Computed values

| Crystal | Symmetry | experiment | Method | Result |
|---|---|---|---|---|
| monoclinic Co2Sn3 | C2/c | - | r2SCAN | distance to the convex hull 138 meV per atom; cohesive energy per atom 3.71 eV per atom; Fermi-level density of states 0.33 per eV per atom; bare Sommerfeld coefficient 3.90 mJ/(mol K²); mass density 8.29 g/cc; ΔE_f with SOC 0.139 eV per atom |
| tetragonal Ta2Nb5Al | I4/mmm | - | r2SCAN | distance to the convex hull 79 meV per atom; cohesive energy per atom 6.51 eV per atom; Fermi-level density of states 1.18 per eV per atom; bare Sommerfeld coefficient 22.24 mJ/(mol K²); mass density 9.93 g/cc; ΔE_f with SOC -0.059 eV per atom |
| La3CuZn | Cmcm | - | r2SCAN | distance to the convex hull 39 meV per atom; cohesive energy per atom 3.60 eV per atom; Fermi-level density of states 0.93 per eV per atom; bare Sommerfeld coefficient 10.90 mJ/(mol K²); mass density 6.49 g/cc |
| hexagonal Ta4AuAlC2 | P-6m2 | - | r2SCAN | distance to the convex hull 86 meV per atom; cohesive energy per atom 7.30 eV per atom; Fermi-level density of states 0.33 per eV per atom; bare Sommerfeld coefficient 6.24 mJ/(mol K²); mass density 13.87 g/cc; ΔE_f with SOC -0.551 eV per atom |
| Sr4Pt2Ag | R-3m | - | r2SCAN | distance to the convex hull 54 meV per atom; cohesive energy per atom 3.66 eV per atom; Fermi-level density of states 0.60 per eV per atom; bare Sommerfeld coefficient 9.87 mJ/(mol K²); mass density 6.89 g/cc; ΔE_f with SOC -0.572 eV per atom |
| orthorhombic Ta6Mn5Ir | Immm | - | r2SCAN | distance to the convex hull 66 meV per atom; cohesive energy per atom 6.10 eV per atom; Fermi-level density of states 0.36 per eV per atom; bare Sommerfeld coefficient 10.2 mJ/(mol K²); mass density 14.84 g/cc; ΔE_f with SOC -0.198 eV per atom |
| tetragonal CaLa4Mg | P4/mmm | - | r2SCAN | distance to the convex hull 32 meV per atom; cohesive energy per atom 3.27 eV per atom; Fermi-level density of states 0.99 per eV per atom; bare Sommerfeld coefficient 14.04 mJ/(mol K²); mass density 4.63 g/cc |
| LuAuGe | P63mc | Sommerfeld coefficient 0.741 mJ/(mol K²) (from the low-temperature heat capacity, on a single crystal) | r2SCAN | distance to the convex hull 0.0 meV per atom; cohesive energy per atom 4.70 eV per atom; Fermi-level density of states 0.11 per eV per atom; bare Sommerfeld coefficient 0.75 mJ/(mol K²); mass density 12.35 g/cc; ΔE_f with SOC -0.844 eV per atom |
| orthorhombic TaWMo4 | Cmmm | - | r2SCAN | distance to the convex hull 0.0 meV per atom; cohesive energy per atom 6.51 eV per atom; Fermi-level density of states 0.44 per eV per atom; bare Sommerfeld coefficient 6.24 mJ/(mol K²); mass density 12.95 g/cc; ΔE_f with SOC -0.098 eV per atom |
| La4AlSn8 | Pmm2 | - | r2SCAN | distance to the convex hull 17 meV per atom; cohesive energy per atom 4.15 eV per atom; Fermi-level density of states 0.34 per eV per atom; bare Sommerfeld coefficient 10.4 mJ/(mol K²); mass density 6.74 g/cc; ΔE_f with SOC -0.656 eV per atom |
| cubic BaSrMgNbO6 | F-43m | - | r2SCAN | distance to the convex hull 94 meV per atom; cohesive energy per atom 5.83 eV per atom; Fermi-level density of states 0.38 per eV per atom; bare Sommerfeld coefficient 9.1 mJ/(mol K²); mass density 5.46 g/cc |
| orthorhombic Ti6Mn5Fe | Immm | - | r2SCAN | distance to the convex hull 6 meV per atom; cohesive energy per atom 4.21 eV per atom; Fermi-level density of states 0.84 per eV per atom; bare Sommerfeld coefficient 23.8 mJ/(mol K²); mass density 6.22 g/cc |